* bismuth manganese oxide BiMnO4 (I41md): r²SCAN+U magnetization 0.62 T, P(E_F) 67 %
* magnesium nickel iron oxide MgNiFe4O8 (R3m): r²SCAN+U magnetization 0.94 T; vs experiment: MgNiFe4O8 (alloy, Fd-3m): saturation moment per atom = 0.2132 μB (nanostructure, 5 K, SQUID saturation magnetization)